At the BLYP level, Zr2Ta3Nb3O12 (P1) (remark: doubtful: it includes the strain energy of another functional's geometry) shows a formation energy of -2.76 eV per atom.
According to r2SCAN+U, CdF<sub>6</sub>MoTl<sub>2</sub> (Fm-3m) has a wavelength (dip in reflectance) of 460 nm and a reflectance (dip in reflectance) of 2 %.
At the LDA level, InNOZn (Pmc2<sub>1</sub>) shows a lowest optical phonon at the zone centre (negative if imaginary) of 75.63 cm⁻¹.
According to PBEsol, Al<sub>3</sub>BiO<sub>6</sub>Sb<sub>2</sub> (C2/m) has a density of 6.660 g/cm³, a mean distance to the nearest neighbour of 2.067 Å, a lattice constant a of 5.254 Å, a lattice constant b of 9.099 Å, a lattice constant c of 6.794 Å and a β of the conventional cell of 104.9 °.
According to HISS, a (100) film of BaMgAsF (about 11 Å thick (on the ordered crystal's own axes), with Sb for the outermost As) has a calculated smallest direct gap of 1.400 eV.
According to r2SCAN+U+rVV10, Cs2CrCl6 (P63mc) has an electrons per atom (filled shells, Cs 5p) of 6.0, a band centre from the valence band top (filled shells, Cs 5p) of -5.83 eV, an electrons per atom (filled shells, Cr 3d) of 4.5, a band centre from the valence band top (filled shells, Cr 3d) of -2.63 eV, an electrons per atom (filled shells, Cl 3p) of 5.5 and a band centre from the valence band top (filled shells, Cl 3p) of -1.43 eV.
At the r2SCAN+U level, Tl2NpBr2Cl4 (C2/m) shows a calculated band gap of 2.14 eV.
At the r2SCAN+rVV10 level, C<sub>30</sub>H<sub>32</sub>N<sub>2</sub>O<sub>2</sub>S<sub>2</sub>Si<sub>2</sub> (P-1) shows an electron mass (along [1−10]) of 1.5 m_e and an electron mass (at 19° from the normal to the ab plane) of 31 m_e.
At the r²SCAN level, Ba<sub>4</sub>LaO<sub>12</sub>Ru<sub>3</sub> (C2/m) shows an elastic constant (C11) of 169 GPa, an elastic constant (C12) of 67.0 GPa, an elastic constant (C13) of 84.5 GPa, an elastic constant (C22) of 173 GPa, an elastic constant (C23) of 82.9 GPa and an elastic constant (C33) of 173 GPa.
According to r²SCAN, Y8RuZn2 (C2/m) has a states at the Fermi level of 0.53 per eV per atom.
At the r2SCAN+rVV10 with HSE06 band edges level, an arsenic antisite on the phosphorus site in ordered InAs<sub>0.5</sub>P<sub>0.5</sub> (I-42d) (at the allowed chemical potentials that minimize its formation energy) shows a formation energy with Fermi level at valence band top (charge 0) of -0.01 eV.
According to r²SCAN, YbCuAl (P-62m) has a bulk modulus of 74 GPa.
At the optB86b-vdW, Reuss's bound, as under hydrostatic pressure level, 1T-Se<sub>2</sub>V shows a bulk modulus of 35 GPa. Experimentally, Se2V (P-3m1) has a bulk modulus of 46.5 GPa (1T trigonal, 300 K, high-pressure powder x-ray diffraction).
According to r2SCAN+rVV10, Br<sub>4</sub>GaNa<sub>3</sub> (Cmmm) has a mean Bader charge (Na) of 0.88 e, a mean Bader charge (Ga) of 0.65 e and a mean Bader charge (Br) of -0.82 e.
At the r2SCAN+rVV10 level, F<sub>8</sub>H<sub>2</sub>KRh (P-1) shows a hole mass (along [110]) of 3.7 m_e.
At the r²SCAN level, AlCrRhTi (F-43m) shows an electrons per atom (filled shells, Al 3p) of 2.5 and a band centre from the Fermi level (filled shells, Al 3p) of -3.53 eV.
According to r²SCAN, Dy<sub>2</sub>Ge<sub>5</sub>Ru<sub>3</sub> (Ibam) has an interband ε2 (0.5 eV) of 27, an interband ε2 (0.75 eV) of 33, an interband ε2 (1 eV) of 26, an interband ε2 (1.25 eV) of 19, an interband ε2 (1.5 eV) of 19 and an interband ε2 (2 eV) of 15.
At the r²SCAN level, GaSb<sub>2</sub>Sc<sub>6</sub> (P-62m) shows a volume of 22.9 Å³ per atom.
At the r²SCAN level, NdMg5Ni (Cmcm) (remark: 4f levels left out) shows a calculated band gap of 0.00 eV.
According to r²SCAN, VIr<sub>3</sub> on Ge(100) has an interface energy of 0.80 J/m².
According to r²SCAN, Al<sub>45</sub>V<sub>7</sub> (C2/m) has a bulk modulus of 105 GPa.
At the r2SCAN+rVV10 level, Ba<sub>3</sub>In<sub>2</sub>P<sub>4</sub> (Pnnm) (temperature: 600 K) shows a lattice thermal conductivity (a) of 1.1 W/(m K), a lattice thermal conductivity (b) of 1.2 W/(m K) and a lattice thermal conductivity (c) of 2.2 W/(m K).
According to r²SCAN, PdCuAuZn (F-43m) has a states at the Fermi level per eV per atom of its element (Pd 4d) of 0.25, a states at the Fermi level per eV per atom of its element (Cu 3d) of 0.11, a states at the Fermi level per eV per atom of its element (Au 5d) of 0.084 and a states at the Fermi level per eV per atom of its element (Zn 3d) of 0.008.
According to r²SCAN, HHoO<sub>5</sub>S (P2<sub>1</sub>/c) (remark: 4f levels left out) has an energy above hull of 0.0 meV/atom and a density of 5.31 g/cm³.